Calculations on NiPtSn2 in P-3m1 with r2SCAN meta-GGA yield a V/N of 18.6 A^3/atom.

When unstrained ZnSe (F-43m) is measured, the volume is 22.76 Å³/atom (diffraction). Calculations on zinc(II) selenide (ZnSe) in Fm-3m (+1% equibiaxial strain in (001)) with HSE03 yield a V/N of 19.2 A^3/atom.

Calculations on C6H4N3NaO3S in P21/c with r2SCAN+rVV10 yield an in-plane electron effective mass of 4.3 m0, an electron DOS mass mde of 3.8 m0, an electron effective density of states (Nc) at 300 K of 1.8e+20 cm^-3, an E_CB2 − E_CB1 of 0.00 eV, a mh* of 17 m0 and an effective hole mass in the layer plane of 12 m0.

Calculations on Se vacancy in AgCuAl2Se4 in I-42m with DD-RSH-CAM yield a (2+/0) transition level above the valence band of 0.70 eV, a (2+/0) transition level below the conduction band of 1.65 eV, a (0/−) acceptor level above the valence band of 1.64 eV, a (0/−) acceptor level below the conduction band of 0.71 eV, a (−/2−) double acceptor level above the valence band of 2.22 eV and a (−/2−) double acceptor level below the conduction band of 0.13 eV.

Calculations on CaY4Si3O13 in P63 with r2SCAN meta-GGA yield a hole Fröhlich coupling constant of 9.88 and an average LO phonon energy of 53 meV.

With r2SCAN meta-GGA, we obtain for Sc5BSe4 in I4/m a DOS(EF) of 0.38 per eV per atom.

Calculations on SrMo3(BO3)4 in P1 with r2SCAN+U yield a phonon free energy at 50 K of 97 meV atom⁻¹, a phonon free energy at 100 K of 96 meV atom⁻¹, a phonon free energy at 200 K of 89 meV atom⁻¹, a phonon free energy at 298 K of 75 meV atom⁻¹, a phonon free energy at 600 K of 5 meV atom⁻¹ and a phonon free energy at 1000 K of -140 meV atom⁻¹.

Calculations on P4/mmm FePt(101) on C2/c Nb2O5(100) with r2SCAN+rVV10 yield a shortest interatomic distance across the interface of 1.91 Å and an interface dipole potential step ΔV of -0.32 eV.

With r2SCAN meta-GGA, we obtain for LiCe2O2S2 in C2/m a modulus of the oxygen nuclear quadrupole coupling e²Qq/h of 0.331 MHz, a highest ν_NQR(O) of 0.099 MHz, a principal component of the electric field gradient at the sulfur site of -1.05 ×10²¹ V/m², an asymmetry parameter of the electric field gradient at S of 0.04, a modulus of the sulfur nuclear quadrupole coupling e²Qq/h of 1.77 MHz and a highest ν_NQR(S) of 0.884 MHz.

With r2SCAN meta-GGA, we obtain for K3Zn2SnF9 in P-3m1 a principal component of the electric field gradient at the zinc site of 0.37 ×10²¹ V/m², an asymmetry parameter of the electric field gradient at Zn of 0.00, a modulus of the zinc nuclear quadrupole coupling e²Qq/h of 1.10 MHz, a highest ν_NQR(Zn) of 0.329 MHz, a principal component of the electric field gradient at the tin site of -4.61 ×10²¹ V/m² and an asymmetry parameter of the electric field gradient at Sn of 0.00.

Calculations on ZnGaF6 in R-3 with r2SCAN + spin-orbit coupling yield a μ_orb of Zn (spins ∥ [0.54 1 −0.45]) of 0.011 μB and a μ_orb of Zn (spins ∥ [1 −0.29 −0.05]) of 0.012 μB.

With r2SCAN+rVV10 with HSE06 band edges, we obtain for I41/amd YVO4 (110) with a P63mc ZnO (10-10) overlayer a valence band offset ΔEv (positive if lower in YVO4) of 1.05 eV and a conduction band offset ΔEc (positive if lower in YVO4) of -0.88 eV.

With r2SCAN meta-GGA, we obtain for Ru2B3 in P63/mmc (T = 300 K) (remark: metallic, and in good metals electrons carry most of the heat; the lattice part leaves out scattering by electrons, so may be too high) a Wiedemann–Franz estimate of κe at T = 300 K of 140 W/(m·K), a κ_lat (a axis) of 85 W/(m·K), a phonon thermal conductivity along b of 85 W/(m·K) and a c-axis phonon thermal conductivity kph of 86 W/(m·K).

With r2SCAN meta-GGA, we obtain for EuCuAs in P63/mmc a worst-axis ρ0λ of 122 ×10⁻¹⁶ Ω m² and a spin polarization P of the electric current of 94 %.

With HSE06 hybrid DFT, we obtain for Ni2RhI6 in C2/m a computed minimum direct energy gap of 0.92 eV.

Calculations on the (100) surface of FeNF2 in C2/m (ending in 2 F over 2 Fe, from the bulk band edges) with HSE06 hybrid DFT yield a surface ionisation energy of 6.64 eV.

With r2SCAN+rVV10, we obtain for C6N2Se2S2Cl2 in P21/c an average Bader charge of C of 0.22 e, an average Bader charge of N of -1.18 e, an average Bader charge of Se of 0.73 e, an average Bader charge of S of 0.01 e and an average Bader charge of Cl of -0.21 e.

With r2SCAN + spin-orbit coupling, we obtain for mobile electrons in lithium metatantalate (LiTaO3) in Pnma a 900 K Seebeck coefficient when doped to 1e+18 carriers per cubic centimeter of -655 μV K⁻¹, a 900 K Seebeck coefficient when doped to 1e+19 carriers per cubic centimeter of -457 μV K⁻¹, a 900 K Seebeck coefficient when doped to 1e+20 carriers per cubic centimeter of -263 μV K⁻¹ and a 900 K Seebeck coefficient when doped to 1e+21 carriers per cubic centimeter of -102 μV K⁻¹.

With r2SCAN meta-GGA, we obtain for Zr2RhGe2 in C2/m an elastic shear modulus of 73.7 GPa, a Young's modulus of 191 GPa, a Poisson's ratio ν of 0.30, a mass density of 8.07 g/cm3, a bulk modulus (K) of 157 GPa and a universal elastic anisotropy (AU) of 0.24.

Calculations on tetrabromomethane phase II (at a pressure of 4 GPa) with DFT-LDA yield an orientationally averaged effective hole mass (harmonic average) of 3.547 m0.

Calculations on LaAgC in C2/m with HSE06 hybrid DFT yield a computed E_gap of 0.00 eV.

Calculations on vanadium metal (V) in Fddd with r2SCAN meta-GGA yield a R at λ = 450 nm of 59 %, a R at λ = 550 nm of 59 %, a R at λ = 633 nm of 61 % and a R at λ = 650 nm of 62 %.

Calculations on K2Ni2HfSe4 in P-1 with r2SCAN meta-GGA yield a Ni–Ni nearest-neighbor distance of 2.37 Å, a dNN(Ni–Se) of 2.37 Å, a dNN(Hf–Se) of 2.68 Å and a dNN(K–Se) of 3.23 Å.

Calculations on a Fm-3m ScS (100)/P42/n Nb3Si (100) stack with r2SCAN+rVV10 yield an interface separation energy of 2.21 J/m², a shortest interatomic distance across the interface of 2.47 Å and a work function of ScS minus that of Nb3Si of -0.850 eV.

With r2SCAN meta-GGA, we obtain for Co5SiB2 in I4/mcm a mass density of 7.74 g/cm3, a decomposition energy (negative if stable) of 17 meV atom⁻¹, a cohesive energy Ec of 5.34 eV atom⁻¹ and an electronic DOS g(EF) of 0.35 per eV per atom.

With r2SCAN meta-GGA, we obtain for Ag2CrO2 in P-3m1 a magnetization M of 0.55 μB per atom.

With r2SCAN+rVV10 shifted to the HSE06 gap, we obtain for C12H18Cl4N2 in P-1 a refractive index n at 44° from [010] (λ = 589 nm) of 1.63, a refractive index at 589 nm at 33° to the c axis of 1.72 and a refractive index n at 46° from [100] (λ = 589 nm) of 1.76.

Calculations on Pb2BiNbO6 in P4/mmm with r2SCAN+rVV10 yield a V/N of 15.0 A^3/atom.

In the lab, unstrained Mg2Si (cubic, Fm-3m) shows a band gap of 0.77 eV. Calculations on antifluorite dimagnesium silicide (-2.4% axial strain in the [001] direction) with HSE06 hybrid DFT yield a computed E_gap of 0.39 eV.

Calculations on SrHOCl (11-20) in P63mc (6.2 Å thick) with r2SCAN+D4 yield a surface ionisation energy of 6.03 eV.

Calculations on interstitial O in BaTiO3 in C2221 with r2SCAN with HSE06 band edges (remark: further charges may be stable) yield a (0/2−) transition level above the valence band of 2.27 eV and a (0/2−) transition level below the conduction band of 1.33 eV.

Calculations on C8H24FeN2Se10Sn4 in I-4 with r2SCAN+rVV10 yield a pressure coefficient of the band gap dE_g/dP of 12.3 meV/GPa, a computed volumetric deformation potential of the energy gap of -0.18 eV, a computed hydrostatic deformation potential of the lowest direct gap (dE/d ln V) of -0.52 eV, a slope of ln(magnetic moment) vs. ln(volume) of 0.02 and a bulk modulus (K) of 14.7 GPa.